Calculated properties

B2 TiRu in Pm$\bar{3}$m / r²SCAN / isotropically averaged linear thermal expansion coefficient (TEC) at 300 K: 6.176 ppm/°C / Grüneisen parameter at 300 K: 1.629 / heat capacity at 300 K under constant pressure: 46.02 J/(mol K) / S(298.15 K): 51.82 J/(mol K)
chalcopyrite CuInS$_2$ / PET-OMAD-S (machine-learned potential) / isotropically averaged linear thermal expansion coefficient (TEC) at 300 K: 5.315 ppm/°C / Grüneisen parameter at 300 K: 0.630 / heat capacity at 300 K under constant pressure: 92.00 J/(mol K) / S(298.15 K): 136.56 J/(mol K)
PdAl$_2$ in Fm$\bar{3}$m / PBEsol / isotropically averaged linear thermal expansion coefficient (TEC) at 300 K: 9.645 ppm/°C / Grüneisen parameter at 300 K: 1.539 / heat capacity at 300 K under constant pressure: 70.02 J/(mol K) / S(298.15 K): 86.25 J/(mol K)
CaIn$_3$Pd$_4$ in Im$\bar{3}$m / PET-OMAD-S (machine-learned potential) / isotropically averaged linear thermal expansion coefficient (TEC) at 300 K: 18.01 ppm/°C / Grüneisen parameter at 300 K: 2.634 / heat capacity at 300 K under constant pressure: 201.60 J/(mol K) / S(298.15 K): 336.72 J/(mol K)
ordered Si$_{0.25}$Ge$_{0.75}$C in P$\bar{4}$3m / PET-OMAD-S (machine-learned potential) / isotropically averaged linear thermal expansion coefficient (TEC) at 300 K: 3.295 ppm/°C / Grüneisen parameter at 300 K: 0.803 / heat capacity at 300 K under constant pressure: 31.86 J/(mol K) / S(298.15 K): 26.22 J/(mol K)
HfSi in Fm$\bar{3}$m / r²SCAN / isotropically averaged linear thermal expansion coefficient (TEC) at 300 K: 7.032 ppm/°C / Grüneisen parameter at 300 K: 1.347 / heat capacity at 300 K under constant pressure: 45.12 J/(mol K) / S(298.15 K): 58.14 J/(mol K)
NiPd3In4 in Im-3m / PBEsol / isotropically averaged linear thermal expansion coefficient (TEC) at 300 K: 18.70 ppm/°C / Grüneisen parameter at 300 K: 3.183 / heat capacity at 300 K under constant pressure: 207.04 J/(mol K) / S(298.15 K): 348.40 J/(mol K)
PbF2 in Fm-3m / r²SCAN / isotropically averaged linear thermal expansion coefficient (TEC) at 300 K: 24.82 ppm/°C / Grüneisen parameter at 300 K: 2.580 / heat capacity at 300 K under constant pressure: 74.82 J/(mol K) / S(298.15 K): 109.92 J/(mol K) [lab value: linear thermal expansion coefficient 28.5 10⁻⁶/K (300 K), Grüneisen parameter 2.08 (fluorite, thermal expansion data), heat capacity 74.28 J/(mol K) (fluorite, 300 K), standard entropy 114.4 J/(mol K) (beta, 298.15 K)]
L12 Pd$_3$Sn / PBEsol / isotropically averaged linear thermal expansion coefficient (TEC) at 300 K: 12.02 ppm/°C / Grüneisen parameter at 300 K: 2.553 / heat capacity at 300 K under constant pressure: 98.76 J/(mol K) / S(298.15 K): 151.20 J/(mol K) [lab value: linear thermal expansion coefficient 12.8 10⁻⁶/K (293 K)]
ordered CuAl$_{0.5}$In$_{0.5}$Se$_2$ in I$\bar{4}$ / r²SCAN / isotropically averaged linear thermal expansion coefficient (TEC) at 300 K: 8.884 ppm/°C / Grüneisen parameter at 300 K: 0.990 / heat capacity at 300 K under constant pressure: 94.48 J/(mol K) / S(298.15 K): 146.28 J/(mol K)
ordered Ba$_{0.5}$Ca$_{2.5}$SiO in Imm2 / r²SCAN / isotropically averaged linear thermal expansion coefficient (TEC) at 300 K: 12.89 ppm/°C / Grüneisen parameter at 300 K: 1.327 / heat capacity at 300 K under constant pressure: 115.95 J/(mol K) / S(298.15 K): 152.70 J/(mol K)
Na2O in Fm-3m / PET-OMAD-S (machine-learned potential) / isotropically averaged linear thermal expansion coefficient (TEC) at 300 K: 25.95 ppm/°C / Grüneisen parameter at 300 K: 1.410 / heat capacity at 300 K under constant pressure: 69.39 J/(mol K) / S(298.15 K): 76.56 J/(mol K) [lab value: heat capacity 69.1 J/(mol K) (298 K), standard entropy 75.06 J/(mol K) (298.15 K)]